First-principles data

## AgCd2GaS4 (I-42m)
DFT (r2SCAN) results
S_vib at 50 K: 50.4 J/(mol K)
S_vib at 100 K: 113.6 J/(mol K)
S_vib at 200 K: 213.6 J/(mol K)
S_vib at 298 K: 284.0 J/(mol K)
S_vib at 600 K: 416.8 J/(mol K)
S_vib at 1000 K: 517.6 J/(mol K)

## Nb2TaTe6 (Cm)
r2SCAN+rVV10 results
formation energy relative to the convex hull: 0.0 meV per atom
cohesive energy Ec: 4.61 eV/atom
density of states at the Fermi level: 0.36 per eV per atom
Sommerfeld constant without mass enhancement: 7.65 mJ/(mol K²)
ρ: 7.83 g/cm^3
heat of formation with spin-orbit effects included: -0.509 eV/atom

## ScTi2V (P4/mmm)
DFT (r2SCAN) results
formation energy relative to the convex hull: 87 meV per atom
cohesive energy Ec: 4.44 eV/atom
density of states at the Fermi level: 0.80 per eV per atom
Sommerfeld constant without mass enhancement: 7.52 mJ/(mol K²)
ρ: 4.27 g/cm^3

## RbKNa2S2 (P4mm)
r2SCAN+rVV10 results
S_vib at 50 K: 27.0 J/(mol K)
S_vib at 100 K: 81.0 J/(mol K)
S_vib at 200 K: 165.0 J/(mol K)
S_vib at 298 K: 220.8 J/(mol K)
S_vib at 600 K: 322.8 J/(mol K)
S_vib at 1000 K: 398.4 J/(mol K)

## a-Y18.2Zr18.2O63.6
r2SCAN+rVV10 results
remark: a learned potential made the glass
S_vib at room temperature: 2.42 k_B per atom
energy of zero-point motion: 63.6 meV per atom

## Ag2Pd3Y3 (P6_3/mcm)
DFT (r2SCAN) results
formation energy relative to the convex hull: 91 meV per atom
cohesive energy Ec: 4.42 eV/atom
density of states at the Fermi level: 0.66 per eV per atom
Sommerfeld constant without mass enhancement: 12.48 mJ/(mol K²)
ρ: 7.74 g/cm^3

## Te8TiWZr2 (C2/m)
PBEsol+DMFT results
electronic specific heat coefficient: 19.08 mJ/(mol K²)

## Cd2O3Zn (Imm2)
DFT (r2SCAN) results
Cv(50 K): 36.6 J/(mol K)
Cv(100 K): 64.8 J/(mol K)
Cv(200 K): 105.6 J/(mol K)
Cv(298 K): 125.4 J/(mol K)
Cv(600 K): 142.8 J/(mol K)
Cv(1000 K): 147.0 J/(mol K)

## Br5CuKMn (C2/c)
r2SCAN+U+rVV10 results
formation energy relative to the convex hull: 64 meV per atom
density of states at the Fermi level: 0.08 per eV per atom
Sommerfeld constant without mass enhancement: 1.44 mJ/(mol K²)
ρ: 3.98 g/cm^3

## CoGeZr (P4/nmm)
DFT (r2SCAN) results
formation energy relative to the convex hull: 24 meV per atom
cohesive energy Ec: 5.42 eV/atom
density of states at the Fermi level: 0.43 per eV per atom
Sommerfeld constant without mass enhancement: 3.03 mJ/(mol K²)
ρ: 7.73 g/cm^3

## Cl8Fe2KMg (C2/m)
r2SCAN+U+rVV10 results
formation energy relative to the convex hull: 88 meV per atom
density of states at the Fermi level: 0.74 per eV per atom
Sommerfeld constant without mass enhancement: 20.8 mJ/(mol K²)
ρ: 2.43 g/cm^3

## GaIn4Mg (C2/m)
DFT (r2SCAN) results
cohesive energy Ec: 2.36 eV/atom
density of states at the Fermi level: 0.39 per eV per atom
Sommerfeld constant without mass enhancement: 5.52 mJ/(mol K²)
ρ: 6.45 g/cm^3

## Co2KSe2 (I4/mmm)
DFT (r2SCAN) results
Cv(50 K): 43.5 J/(mol K)
Cv(100 K): 87.0 J/(mol K)
Cv(200 K): 112.5 J/(mol K)
Cv(298 K): 119.0 J/(mol K)
Cv(600 K): 123.5 J/(mol K)
Cv(1000 K): 124.0 J/(mol K)

## A15 V3Ge (Pm-3n), +3.6% shear strain between [001] and [110]
PBEsol+DMFT results
electronic specific heat coefficient: 22.996 mJ/(mol K²)
experiment: unstrained V3Ge (Pm-3n): Sommerfeld coefficient 30 mJ/(mol K²)

## AgLaZn3 (Cmcm)
DFT (r2SCAN) results
formation energy relative to the convex hull: 24 meV per atom
cohesive energy Ec: 2.56 eV/atom
density of states at the Fermi level: 0.76 per eV per atom
Sommerfeld constant without mass enhancement: 8.95 mJ/(mol K²)
ρ: 7.30 g/cm^3

## α-GeTe (R3m)
r2SCAN+rVV10 results
equilibrium volume at room temperature: 27.51 Å³/atom
density at room temperature: 6.04 g/cm^3
bulk modulus K0 in the static approximation: 34 GPa
B(0 K): 34 GPa
B(300 K): 32 GPa
isobaric heat capacity at room temperature: 49.4 J/(mol K)
experiment: density 6.17 g/cm³ (single crystal, 298 K), bulk modulus 35 GPa (synchrotron powder XRD in a diamond anvil cell), heat capacity 49.8 J/(mol K) (298 K); GeTe (Fm-3m): volume 26.81 Å³/atom (diffraction)

## Ge3La3Rh2 (Cmcm)
DFT (r2SCAN) results
formation energy relative to the convex hull: 61 meV per atom
cohesive energy Ec: 5.21 eV/atom
density of states at the Fermi level: 0.61 per eV per atom
Sommerfeld constant without mass enhancement: 11.44 mJ/(mol K²)
ρ: 7.58 g/cm^3

## AlFe2Hf (P4/mmm)
DFT (r2SCAN) results
formation energy relative to the convex hull: 152 meV per atom
cohesive energy Ec: 5.00 eV/atom
density of states at the Fermi level: 0.76 per eV per atom
Sommerfeld constant without mass enhancement: 7.16 mJ/(mol K²)
ρ: 9.18 g/cm^3
heat of formation with spin-orbit effects included: -0.181 eV/atom

## zinc-blende CoN
DFT (r2SCAN) results
formation energy relative to the convex hull: 119 meV per atom
cohesive energy Ec: 4.65 eV/atom
density of states at the Fermi level: 0.47 per eV per atom
Sommerfeld constant without mass enhancement: 2.22 mJ/(mol K²)
ρ: 6.30 g/cm^3

## ordered ZnGa0.5Al4.5 (P4/mmm)
DFT (r2SCAN) results
formation energy relative to the convex hull: 46 meV per atom
cohesive energy Ec: 3.13 eV/atom
density of states at the Fermi level: 0.32 per eV per atom
Sommerfeld constant without mass enhancement: 4.56 mJ/(mol K²)
ρ: 3.89 g/cm^3

## Co2Ir3W, thin (110)-oriented layer, about 8 Å thick (on the ordered crystal's own axes), with Ni for the outermost Co
PBEsol+DMFT results
electronic specific heat coefficient: 32.004 mJ/(mol K²)

## modified pyrochlore F6Fe2Rb
r2SCAN+U results
Cv(50 K): 53.1 J/(mol K)
Cv(100 K): 108.0 J/(mol K)
Cv(200 K): 169.2 J/(mol K)
Cv(298 K): 194.4 J/(mol K)
Cv(600 K): 216.0 J/(mol K)
Cv(1000 K): 221.4 J/(mol K)

## IrNi6W (Fmmm)
DFT (r2SCAN) results
formation energy relative to the convex hull: 106 meV per atom
cohesive energy Ec: 5.38 eV/atom
density of states at the Fermi level: 0.88 per eV per atom
Sommerfeld constant without mass enhancement: 16.56 mJ/(mol K²)
ρ: 13.05 g/cm^3
heat of formation with spin-orbit effects included: -0.001 eV/atom

## AuBiMg (F-43m)
r2SCAN+rVV10 results
formation energy relative to the convex hull: 62 meV per atom
cohesive energy Ec: 3.05 eV/atom
density of states at the Fermi level: 0.19 per eV per atom
Sommerfeld constant without mass enhancement: 1.35 mJ/(mol K²)
ρ: 9.87 g/cm^3
heat of formation with spin-orbit effects included: -0.323 eV/atom

## In2PtZr6 (P-62m)
DFT (r2SCAN) results
formation energy relative to the convex hull: 15 meV per atom
cohesive energy Ec: 5.46 eV/atom
density of states at the Fermi level: 0.87 per eV per atom
Sommerfeld constant without mass enhancement: 18.36 mJ/(mol K²)
ρ: 8.04 g/cm^3
heat of formation with spin-orbit effects included: -0.507 eV/atom

## Y6SiP2S3 (C2/m)
DFT (r2SCAN) results
formation energy relative to the convex hull: 12 meV per atom
cohesive energy Ec: 5.72 eV/atom
density of states at the Fermi level: 0.25 per eV per atom
Sommerfeld constant without mass enhancement: 7.1 mJ/(mol K²)
ρ: 4.42 g/cm^3

## MgO3Sn (R3c)
DFT (r2SCAN) results
Cv(50 K): 7.5 J/(mol K)
Cv(100 K): 29.0 J/(mol K)
Cv(200 K): 70.0 J/(mol K)
Cv(298 K): 92.5 J/(mol K)
Cv(600 K): 115.0 J/(mol K)
Cv(1000 K): 121.0 J/(mol K)

## Ba3Ge2Sn2 (Immm)
DFT (r2SCAN) results
formation energy relative to the convex hull: 71 meV per atom
cohesive energy Ec: 3.60 eV/atom
density of states at the Fermi level: 0.58 per eV per atom
Sommerfeld constant without mass enhancement: 9.59 mJ/(mol K²)
ρ: 5.45 g/cm^3
heat of formation with spin-orbit effects included: -0.684 eV/atom

## GaLa2Pd9 (Cmmm)
DFT (r2SCAN) results
formation energy relative to the convex hull: 6 meV per atom
cohesive energy Ec: 4.69 eV/atom
density of states at the Fermi level: 0.42 per eV per atom
Sommerfeld constant without mass enhancement: 12.0 mJ/(mol K²)
ρ: 9.85 g/cm^3

## AgGa2Zn (P4/mmm)
DFT (r2SCAN) results
formation energy relative to the convex hull: 132 meV per atom
cohesive energy Ec: 2.40 eV/atom
density of states at the Fermi level: 0.30 per eV per atom
Sommerfeld constant without mass enhancement: 2.88 mJ/(mol K²)
ρ: 7.84 g/cm^3

## Ag8In (I4/mmm)
DFT (r2SCAN) results
formation energy relative to the convex hull: 8 meV per atom
cohesive energy Ec: 2.84 eV/atom
density of states at the Fermi level: 0.27 per eV per atom
Sommerfeld constant without mass enhancement: 5.76 mJ/(mol K²)
ρ: 10.16 g/cm^3

## CuO3Ru (Im-3)
r2SCAN+U results
formation energy relative to the convex hull: 89 meV per atom
density of states at the Fermi level: 0.26 per eV per atom
Sommerfeld constant without mass enhancement: 3.00 mJ/(mol K²)
ρ: 7.00 g/cm^3